Calculated properties

GGA-PBEsol run on K8TeSe3 in Pm-3m finished: orientationally averaged electronic relative permittivity εr,∞ = 3.418, coefficient of linear expansion at 300 K averaged over the three principal axes = 27.93 ppm/°C, Gruneisen gamma at 300 K = 1.318, constant-pressure heat capacity (Cp) at 300 K = 303.0 J/(mol K), entropy at 298.15 K = 545.0 J/(mol K), static refractive index n(0) averaged over directions = 1.849
GGA-PBEsol run on ordered Zn0.5Hg0.5Te in P-4m2 finished: coefficient of linear expansion at 300 K averaged over the three principal axes = 7.285 ppm/°C, Gruneisen gamma at 300 K = 0.776, constant-pressure heat capacity (Cp) at 300 K = 48.82 J/(mol K), entropy at 298.15 K = 93.92 J/(mol K)
a learned potential, harmonic, at constant volume, on a structure that the potential relaxed and DFT didn't run on KAg2VO4 in I-42m finished: harmonic phonon heat capacity at 298 K calculated with a machine-learned potential = 164.0 J/(mol K)
GGA-PBEsol run on Ru3OsSi4 in Im-3m finished: coefficient of linear expansion at 300 K averaged over the three principal axes = 7.590 ppm/°C, Gruneisen gamma at 300 K = 2.216, constant-pressure heat capacity (Cp) at 300 K = 179.28 J/(mol K), entropy at 298.15 K = 191.52 J/(mol K)
r²SCAN, harmonic run on BeNiF6 in R-3 finished: first phonon band gap edge ratio from r2SCAN (upper/lower, 1 when there is no gap) = 1, E_ZPE (r2SCAN) = 67.0 meV per atom, vibrational contribution to the entropy at 298 K using the r²SCAN functional = 138.4 J/(mol K)
r²SCAN, quasi-harmonic to first order, at constant pressure, with the electrons' part, if any run on calcite-type AlBO3 finished: r2SCAN-calculated heat capacity Cp at 300 K = 70.0 J/(mol K)
GGA-PBEsol run on rock-salt CsF in Fm-3m finished: coefficient of linear expansion at 300 K averaged over the three principal axes = 35.15 ppm/°C, Gruneisen gamma at 300 K = 1.790, constant-pressure heat capacity (Cp) at 300 K = 51.36 J/(mol K), entropy at 298.15 K = 92.56 J/(mol K) [measured: linear thermal expansion coefficient 31.7 10⁻⁶/K, Grüneisen parameter 1.49 (expansion), heat capacity 51.98 J/(mol K) (298.15 K), standard entropy 92.8 J/(mol K) (298.15 K, evaluated compilation)]
PET-OMAD-S (machine-learned potential) run on MoAl5 in P6322 finished: entropy at 298.15 K = 138.00 J/(mol K)
GGA-PBEsol run on rocksalt ZrC in Fm-3m, at 8 GPa finished: coefficient of linear expansion at 300 K averaged over the three principal axes = 4.511 ppm/°C, Gruneisen gamma at 300 K = 1.467, constant-pressure heat capacity (Cp) at 300 K = 37.00 J/(mol K), entropy at 298.15 K = 31.28 J/(mol K) [measured: ZrC (B1, Fm-3m) at ambient pressure: heat capacity 37.8 J/(mol K); ZrC (Fm-3m) at ambient pressure: linear thermal expansion coefficient 6.73 10⁻⁶/K (293 to 1373 K), standard entropy 33.32 J/(mol K) (298 K)]
PBEsol, harmonic, at constant volume run on Hf3CuAu2Al3 in P-62m, element: Au finished: vibrational heat capacity at 298 K from PBEsol harmonic phonon calculations = 210.6 J/(mol K)
GGA-PBEsol run on C54-TiSi2 finished: lowest zone-center optical phonon frequency (negative if imaginary) = 189.8 cm-1, coefficient of linear expansion at 300 K averaged over the three principal axes = 8.894 ppm/°C, Gruneisen gamma at 300 K = 1.556, constant-pressure heat capacity (Cp) at 300 K = 65.55 J/(mol K), entropy at 298.15 K = 61.44 J/(mol K) [measured: linear thermal expansion coefficient 10.5 10⁻⁶/K (293 to 1343 K), heat capacity 65.5 J/(mol K) (298.15 K), standard entropy 61.1 J/(mol K) (orthorhombic, 298 K)]
PBEsol, quasi-harmonic to first order, at constant pressure, with the electrons' part, if any run on Zr5Bi3As in P63/mcm finished: Cp at 300 K (PBEsol) = 225.0 J/(mol K)
GGA-PBEsol run on ordered Mg0.5Zn0.5Te in R3m finished: lowest zone-center optical phonon frequency (negative if imaginary) = 39.19 cm-1, coefficient of linear expansion at 300 K averaged over the three principal axes = 6.602 ppm/°C, Gruneisen gamma at 300 K = 0.646, constant-pressure heat capacity (Cp) at 300 K = 47.66 J/(mol K), entropy at 298.15 K = 79.90 J/(mol K)
r²SCAN, quasi-harmonic to first order, at constant pressure, with the electrons' part, if any run on CoNiBeSi in P42/mmc finished: r2SCAN-calculated heat capacity Cp at 300 K = 85.2 J/(mol K)
PBEsol, harmonic, at constant volume run on ThAl2 in P6/mmm finished: vibrational heat capacity at 298 K from PBEsol harmonic phonon calculations = 67.8 J/(mol K)
PET-OMAD-S (machine-learned potential) run on alpha-Ta2C in P-3m1 finished: lowest zone-center optical phonon frequency (negative if imaginary) = 117.7 cm-1, coefficient of linear expansion at 300 K averaged over the three principal axes = 5.275 ppm/°C, linear thermal expansion coefficient perpendicular to the c axis at 300 K = 5.708 ppm/°C, c-axis coefficient of thermal expansion (CTE) at 300 K = 4.411 ppm/°C, Gruneisen gamma at 300 K = 1.524, constant-pressure heat capacity (Cp) at 300 K = 59.61 J/(mol K) [measured: linear thermal expansion coefficient 7.8 10⁻⁶/K, heat capacity 60.95 J/(mol K) (298.15 K)]
PET-OMAD-S (machine-learned potential) run on PtS in P42/mmc finished: lowest zone-center optical phonon frequency (negative if imaginary) = 105.4 cm-1, coefficient of linear expansion at 300 K averaged over the three principal axes = 7.170 ppm/°C, linear thermal expansion coefficient perpendicular to the c axis at 300 K = 6.135 ppm/°C, c-axis coefficient of thermal expansion (CTE) at 300 K = 9.239 ppm/°C, Gruneisen gamma at 300 K = 1.334, constant-pressure heat capacity (Cp) at 300 K = 44.02 J/(mol K) [measured: heat capacity 10.37 cal/(mol K) (298 K)]
PBEsol, harmonic, at constant volume run on EuTaN2 in R-3m finished: vibrational heat capacity at 298 K from PBEsol harmonic phonon calculations = 80.4 J/(mol K)
GGA-PBEsol run on rocksalt PbSe finished: coefficient of linear expansion at 300 K averaged over the three principal axes = 19.60 ppm/°C, constant-pressure heat capacity (Cp) at 300 K = 51.06 J/(mol K), entropy at 298.15 K = 101.56 J/(mol K) [measured: linear thermal expansion coefficient 19.4 10⁻⁶/K (298 K), heat capacity 50.2 J/(mol K) (298.15 K, evaluated compilation), standard entropy 102.5 J/(mol K) (298.15 K, evaluated compilation)]
GGA-PBEsol run on YNi2Si2 in I4/mmm finished: lowest zone-center optical phonon frequency (negative if imaginary) = 139.6 cm-1, coefficient of linear expansion at 300 K averaged over the three principal axes = 9.729 ppm/°C, Gruneisen gamma at 300 K = 1.680, constant-pressure heat capacity (Cp) at 300 K = 114.35 J/(mol K), entropy at 298.15 K = 133.10 J/(mol K)
PET-OMAD-S (machine-learned potential) run on ordered Sr0.25Ca0.75O in Pm-3m finished: coefficient of linear expansion at 300 K averaged over the three principal axes = 13.41 ppm/°C, Gruneisen gamma at 300 K = 1.700, constant-pressure heat capacity (Cp) at 300 K = 44.32 J/(mol K), entropy at 298.15 K = 46.70 J/(mol K)
r²SCAN, harmonic, at constant volume run on ScCo3C in Pm-3m finished: constant-volume heat capacity at 298 K (r2SCAN, harmonic approximation) = 104.5 J/(mol K)
GGA-PBEsol run on Ni3OsAl4 in Im-3m finished: coefficient of linear expansion at 300 K averaged over the three principal axes = 9.986 ppm/°C, Gruneisen gamma at 300 K = 1.903, constant-pressure heat capacity (Cp) at 300 K = 182.56 J/(mol K), entropy at 298.15 K = 206.08 J/(mol K)
GGA-PBEsol run on rocksalt MgSe in Fm-3m finished: coefficient of linear expansion at 300 K averaged over the three principal axes = 16.77 ppm/°C, Gruneisen gamma at 300 K = 1.707, constant-pressure heat capacity (Cp) at 300 K = 48.24 J/(mol K), entropy at 298.15 K = 66.22 J/(mol K) [measured: heat capacity 47.98 J/(mol K) (rock salt, 298 K), standard entropy 62.76 J/(mol K) (rock salt, 298 K)]
GGA-PBEsol run on B20 PtAl finished: lowest zone-center optical phonon frequency (negative if imaginary) = 98.95 cm-1, coefficient of linear expansion at 300 K averaged over the three principal axes = 9.242 ppm/°C, Gruneisen gamma at 300 K = 2.153, constant-pressure heat capacity (Cp) at 300 K = 46.42 J/(mol K), entropy at 298.15 K = 61.90 J/(mol K)
GGA-PBEsol run on NbAs in P-6m2 finished: coefficient of linear expansion at 300 K averaged over the three principal axes = 6.227 ppm/°C, Gruneisen gamma at 300 K = 1.417, constant-pressure heat capacity (Cp) at 300 K = 46.34 J/(mol K), entropy at 298.15 K = 54.50 J/(mol K) [measured: NbAs (Weyl semimetal phase, I41md): heat capacity 46.08 J/(mol K) (single crystal, 300 K, thermal relaxation calorimetry)]
GGA-PBEsol run on Au finished: coefficient of linear expansion at 300 K averaged over the three principal axes = 14.65 ppm/°C, Gruneisen gamma at 300 K = 3.192, constant-pressure heat capacity (Cp) at 300 K = 25.74 J/(mol K), entropy at 298.15 K = 48.11 J/(mol K) [measured: linear thermal expansion coefficient 14.2 10⁻⁶/K (298 K, CRC Handbook value), Grüneisen parameter 3.03 (293 K, from expansion), heat capacity 26 J/(mol K) (ordinary temperatures), standard entropy 47.5 J/(mol K) (fcc, 298 K)]
PBEsol, harmonic run on SrPt3P in P4/nmm, element: Sr finished: ratio of upper to lower edge frequency of the lowest phonon band gap (PBEsol, 1 if no gap) = 1.54, ZPE (PBEsol) = 27.8 meV per atom, vibrational entropy at 298 K (PBEsol) = 196.5 J/(mol K), vibrational heat capacity at 298 K from PBEsol harmonic phonon calculations = 117.5 J/(mol K), average Sr vibrational frequency (PBEsol) = 130 cm-1, DFT-PBEsol per-axis ⟨u²⟩^(1/2) of Sr at T = 298 K = 0.088 angstrom
GGA-PBEsol run on B2SbP in P-4m2 finished: coefficient of linear expansion at 300 K averaged over the three principal axes = 3.972 ppm/°C, Gruneisen gamma at 300 K = 0.807, constant-pressure heat capacity (Cp) at 300 K = 68.24 J/(mol K), entropy at 298.15 K = 62.04 J/(mol K)
a learned potential, quasi-harmonic to first order, at constant pressure, on a structure that the potential relaxed and DFT didn't run on DyPtGa in Pnma finished: MLIP-predicted specific heat at constant pressure at 300 K = 73.8 J/(mol K)
PBEsol, quasi-harmonic to first order, at constant pressure run on Au4Tl3 in R-3m finished: Cp at 300 K (PBEsol) = 180.6 J/(mol K)
GGA-PBEsol run on D022 TaAl3 in I4/mmm finished: coefficient of linear expansion at 300 K averaged over the three principal axes = 8.786 ppm/°C, Gruneisen gamma at 300 K = 1.564, constant-pressure heat capacity (Cp) at 300 K = 89.28 J/(mol K), entropy at 298.15 K = 96.12 J/(mol K) [measured: linear thermal expansion coefficient 11.7 10⁻⁶/K]